Calculated properties

[r2SCAN] RhIrAsO6 [P-31c]: bandgap calculated with spin–orbit coupling (SOC) = 0.00 eV
[Hartree-Fock] AgZn2GaSe4 [I-42m], +1.2% uniaxial strain along [110]: V/N = 26.5 Å^3/atom
[r2SCAN] Er3CuSiS7 [P63], (10-10) face, outermost layer S, subsurface S and Er: change in distance of the outermost S atoms from the slab midplane on relaxation = -0.01 Å
[r2SCAN] La3Au3In8 [C2/m]: g(EF) = 0.40 per eV per atom
[BEEF-vdW] Cu2CdSiS4 [Pmn21]: computed smallest valence-to-conduction band separation at the same k-point = 1.00 eV; vs experiment: band gap 2.45 eV (orthorhombic)
[r2SCAN+U] Ba4PuRu3O12 [R-3m]: P(EF) = 100 %
[MACE-MPA-0 (machine-learned potential)] CoPt2Pd [P4/mmm]: lowest q = 0 optical phonon frequency ν_opt (minus sign if imaginary) = 78.43 1/cm
[HSE06] CdCl2 [R-3m]: computed smallest valence-to-conduction band separation at the same k-point = 5.13 eV, bandgap calculated with spin–orbit coupling (SOC) = 4.91 eV; vs experiment: band gap 6.4 eV (single crystal, near-normal-incidence reflectance)